Calculated properties

With r2SCAN+U, we obtain for BaCo2(PO4)2 (P21/c) an average on-site plus induced spin moment μs per Co of 3 Bohr magnetons.
With r2SCAN+rVV10 shifted to the HSE06 gap, we obtain for Mn3Sb4(N2H4)2(OH)2S8 (P-1) a n(589 nm) at 20° from the a axis of 2.47, a refractive index at 589 nm nearly normal to the ac plane of 2.79 and a RI at 589 nm (20° from the c axis) of 2.81.
Calculations on Ba4CeTh3As8 (R-3m) with r2SCAN+rVV10 yield an E_form of -1.56 eV per atom.
Calculations on MgTi2Sn (P4/mmm) with DFT (r2SCAN) yield a volume-normalized absorption cross section of a small nanosphere in water (400–700 nm) of 16 μm²/μm³ and a volume-normalized absorption cross section of a small nanosphere in water (700–1350 nm) of 5.2 μm²/μm³.
Calculations on SnSeTe (C2/m) (+1% (100) biaxial strain) with hybrid DFT (HSE06) (remark: doubtful: the average over energy may be far from the value at the Fermi level itself, and can even change the other way) yield a DOS near EF (about ±0.2 eV) of 0.305 states/eV per atom.
With DFT (r2SCAN), we obtain for MgAu2In (Pm) an interband ε2 at 0.5 eV of 85, an interband ε2 at 0.75 eV of 55, an interband ε2 at 1 eV of 33, an interband ε2 at 1.25 eV of 27, an interband ε2 at 1.5 eV of 19 and an interband ε2 at 2 eV of 18.
With hybrid DFT (HSE06), we obtain for LaAgZnAs2 (P3m1) a calculated lowest direct bandgap of 0.79 eV and a calculated band gap in the presence of spin-orbit coupling of 0.73 eV.
With DFT (r2SCAN), we obtain for Mg5Au4Zn2 (C2/m) a plasma frequency ωp of 6.22 eV, a square root of the mean-square Fermi velocity of 10.5 ×10⁵ m/s, a product of resistivity and mean free path of 14.1 ×10⁻¹⁶ Ω m², a minimum unscreened plasma frequency of 5.46 eV, a largest intraband plasma frequency of 6.79 eV and a ρλ product along the best axis of 12.4 ×10⁻¹⁶ Ω m².
Calculations on Cr5Ir (P4/mmm) with PBEsol+SOC yield a net magnetization of 0.11 Bohr magnetons per atom.
Calculations on Ba3PbBi6Se13 (P21/m) with r2SCAN+rVV10 yield an average volume per atom of 30.1 Å3/atom. As measured, it has a volume of 29.56 Å³/atom (diffraction).
Calculations on Pd4Zn2GaSn (P4/mmm) with GAM yield an average volume per atom of 15.8 Å3/atom.
Calculations on Co84Nb16 metallic glass (at.%) with DFT (r2SCAN) (remark: a learned potential made the glass; some cells are partly ordered; this method failed its lab check) yield a κL(300 K) of 0.93 W/m·K.
Calculations on La5CuS8 (I-4) with r2SCAN shifted to the HSE06 gap yield a calculated optical absorption onset relative to Eg of 0.59 eV, a direct optical absorption onset E_onset at 10 μm⁻¹ of 3.36 eV, an α_direct at λ = 589 nm of 0.00 per μm and an ideal solar cell efficiency for a 0.5 μm thick absorber with direct absorption only of 8.0 %.
With r2SCAN+rVV10, we obtain for ScOF (Pmmn) a hole effective mass along [010] of 0.99 m_0 and a hole mass along the a-axis of 1.4 m_0.
With hybrid DFT (HSE06), we obtain for Tl2OsCl6 (I4/mmm) a calculated Eg of 1.46 eV.
Calculations on Rh3Ni3Ru2Al8 (P4/mmm) (+0.5% biaxial strain in the (001) plane) with DFT (r2SCAN) yield a cell length a of 4.159 Å, a c-axis lattice parameter of 11.82 Å, a theoretical density of 7.332 g/cc, an average distance from each atom to its closest neighbor of 2.546 Å, a shortest Ni–neighbor distance in the first coordination shell of 2.539 Å and a longest Ni–X distance (X = first-shell neighbor) of 2.547 Å.
With DFT (r2SCAN), we obtain for MgAu2Al (Fm-3m) an average volume per atom of 16.6 Å3/atom.
Calculations on Na2Cl3F6 (C2/c) with r2SCAN shifted to the HSE06 gap yield a direct optical absorption onset E_onset at 10 μm⁻¹ of 0.36 eV and an ideal solar cell efficiency for a 0.5 μm thick absorber with direct absorption only of 5.5 %.
Calculations on C18H16CoN6O2S2 (P-1) with r2SCAN+rVV10 yield an average Bader charge of Co of 1.44 e, an average Bader charge of C of 0.41 e, an average Bader charge of O of -1.24 e, an average Bader charge of N of -1.36 e, an average Bader charge of H of 0.09 e and an average Bader charge of S of 0.20 e.
With r2SCAN+SOC, we obtain for Bi2Se2S (Immm) (remark: The undoped crystal's own electrons and holes change the coefficient by 10 μV/K or more up to 10¹⁹ per cm³ at 300 K, up to 10²⁰ at 600 K and up to 10²⁰ at 900 K, and the second set's often at heavier doping and lower temperature too. Those values, of which some even have their sign reversed, hang on the gap, and on giving electrons and holes the same relaxation time. r2SCAN usually makes a gap too narrow. HSE06 gives these bands a gap of 0.10 eV) a Sa (undoped, 300 K) of -81 uV/K, a Sa (undoped, 600 K) of -12 uV/K, a Sa (undoped, 900 K) of 4 uV/K, a Seebeck coefficient along b at zero doping and T = 300 K of -5 uV/K, a Seebeck coefficient along b at zero doping and T = 600 K of -38 uV/K and a Seebeck coefficient along b at zero doping and T = 900 K of -90 uV/K.
With HSE06+SOC, we obtain for electrons as charge carriers in MgZn2N2 (P-3m1) a maximum PF/τ at room temperature of 1.5 ×10¹⁰ W/(m K² s), a maximum PF/τ at 600 K of 4.2 ×10¹⁰ W/(m K² s) and a maximum PF/τ at 900 K of 7.6 ×10¹⁰ W/(m K² s).
Calculations on Mn5Pd6Sn (P2/m) with DFT (r2SCAN) yield a Mn-site μ_spin magnitude (incl. SOC) of 4.16 Bohr magnetons.
Calculations on Mg4Pt2InAl (P-6m2) with DFT (r2SCAN) yield an interband ε2 at 3 eV of 8.7 and an interband ε2 at 5 eV of 6.0.
Calculations on monoclinic Sr2CdWO6 (absolute temperature 300 K) with DFT (r2SCAN) yield a median phonon mean free path for heat conduction of 19 nm, a median heat-carrier speed of 2.5 km/s and a median lifetime of heat-carrying phonons of 6.9 ps.